## (100)-oriented Gd1 Ni4 P2 surface (space group P4_2/mnm), terminated by half a layer of Gd, with Ni beneath
r2SCAN results
surface formation energy: 1.86 J/m2

## Ga4 Mn1 S8 Zn1 (space group C2)
r2SCAN results
constant-volume specific heat (Cv, 298 K): 0.474 J g⁻¹ K⁻¹

## Ag1 Cs1 F6 Rb2 (space group P2_1/c)
r2SCAN results
mean net atomic charge of Cs from Bader analysis: 0.93 e
mean net atomic charge of Rb from Bader analysis: 0.91 e
mean net atomic charge of Ag from Bader analysis: 1.56 e
mean net atomic charge of F from Bader analysis: -0.72 e

## As4 Ga1 In3 (space group I4/mmm), at 1 gigapascals
r2SCAN results
volumetric change: -1.311 %

## SrTa2S6 (space group C2/m)
r²SCAN+rVV10 shifted to the HSE06 gap results
theoretical excess of the optical onset over the energy gap: 0.22 eV
E_onset (direct absorption, α = 10/μm): 2.48 eV
direct-transition absorption coefficient α(589 nm): 0.00 per μm
ideal solar cell efficiency η (thickness L = 0.5 μm, direct absorption): 16.3 %

## C13H13Cl2NO (space group P2_1)
r²SCAN+rVV10 results
magnitude of C_Q(N): 6.62 MHz
highest ν_NQR(N): 6.07 MHz

## HfMnNi6 (space group P63/mmc)
r²SCAN with spin–orbit coupling results
spin-only saturation magnetization μ₀M_s: 0.67 T

## beta-gallia, C_O–Zn_Ga complex
HSE06 results
net magnetic moment of the defect with charge +3: 0 μB
net magnetic moment of the defect with charge 0: 1 μB
net magnetic moment of the defect with charge -1: 0 μB
net magnetic moment of the defect with charge -2: 1 μB

## Mn1 Ni6 Zn1 (space group P4/mmm)
PBEsol results
plasma frequency of the majority-spin carriers: 3.5 eV
density of states at the Fermi energy in the majority spin channel: 0.28 per eV per atom
λ_ep for majority-spin carriers: 0.089
majority-spin transport electron-phonon coupling constant: 0.091
minority-spin plasma energy: 3.0 eV
minority-spin density of states at the Fermi level: 0.51 per eV per atom

## Al1 P1 Ta4 (space group P4/mcc)
r2SCAN results
N(E_F) with SOC: 0.28 per eV per atom
cohesion energy calculated with SO coupling: 6.68 eV atom⁻¹

## Al1 La3 Mg1 Se7 (space group P6_3)
r²SCAN+rVV10 and r²SCAN results
electron Fröhlich coupling constant: 1.83
stabilisation energy of the electron polaron: 47 meV
m*_pol (electron): 1.2 mₑ
hole Fröhlich parameter α_h: 1.79
polaron binding energy for holes: 46 meV
polaron effective mass m_p* (holes): 1.4 mₑ

## CsCuS (space group Cmcm), +2.4% uniaxial strain along [010], other dimensions held
r2SCAN results
nearest-neighbor distance averaged over all atoms: 2.647 Å
minimum first-shell distance around S: 2.150 Å
longest S–neighbour distance in the first coordination sphere: 2.150 Å

## Cl1 F2 Pu1 (space group Cmcm)
r2SCAN results
theoretical electronic band gap: 0.65 eV

## diamond-cubic carbon, argon interstitial migration, neutral
RPA+ on HSE06's orbitals results
remark: At the highest saddle the closed shell isn't the lowest electronic state; r2SCAN's value in the smaller cell, where this and the later corrections are taken, differs from the larger cell's by 0.23 eV
migration energy for three-dimensional diffusion: 2.75 eV

## ZrIr2Zn (space group P4/mmm)
HSE06 results
volume per atom: 15.4 A^3/atom

## Cu1 Hf1 Si4 Zr1 (space group Cmcm)
r2SCAN results
bulk modulus B_0: 137 GPa

## H2 I1 Li1 S1 (space group Pmma)
r²SCAN+rVV10 results
minimum hydrogen–sulfur bond distance d_min: 1.35 Å
minimum lithium–sulfur bond distance d_min: 2.58 Å
minimum hydrogen–iodine bond distance d_min: 2.72 Å

## boric oxide-I
r2SCAN results
electron effective mass: 2.20 mₑ

## Ir1 La3 Pt2 Sn3 (space group P-62m)
r2SCAN results
mean net atomic charge of La from Bader analysis: 1.52 e
mean net atomic charge of Ir from Bader analysis: -1.46 e
mean net atomic charge of Pt from Bader analysis: -1.56 e
mean net atomic charge of Sn from Bader analysis: 0.01 e

## huntite-type LaFe3B4O12, neutral Vac_Fe, cell size N_atoms = 40
PBEsol+U results
remark: not the ground state
net spin magnetisation per cell: 22 μB
highest spin magnetic moment among all atomic sites: 4.285 μB

## β-Ga2O3–β-In0.25Al0.75GaO3 heterointerface on a (001) β-In0.25Al0.75GaO3 substrate
a dielectric-dependent hybrid with spin–orbit coupling results
E_c(β-In0.25Al0.75GaO3) - E_c(β-Ga2O3): 0.428 eV
theoretical band gap E_g of β-Ga2O3: 5.039 eV
theoretical band gap E_g of β-In0.25Al0.75GaO3: 5.496 eV

## Bi2 Cl8 Hg3 S2 (space group C2/m), geometry from r2SCAN plus rVV10 nonlocal correlation
QSGW with the vertex results
theoretical E_g^dir: 5.10 eV
experiment: band gap 3.26 eV (optical measurement)

## Br6 Mn1 Na1 Rb2 (space group Fm-3m)
r²SCAN+U+rVV10 results
optical dielectric constant (real part, 633 nm): 2.4
Im(ε) at 633 nm: 0.16

## Mg3Ni3MnO8 (space group R-3m)
r²SCAN+U results
density of states effective mass for electrons: 4.7 mₑ
effective density of states in the conduction band at 300 K: 2.6e+20 per cm³
energy difference from the first conduction band to the next with the same spin: 0.22 eV
m_h: 3.0 mₑ
m_h* (DOS): 6.4 mₑ
effective density of states for holes at T = 300 K: 4e+20 per cm³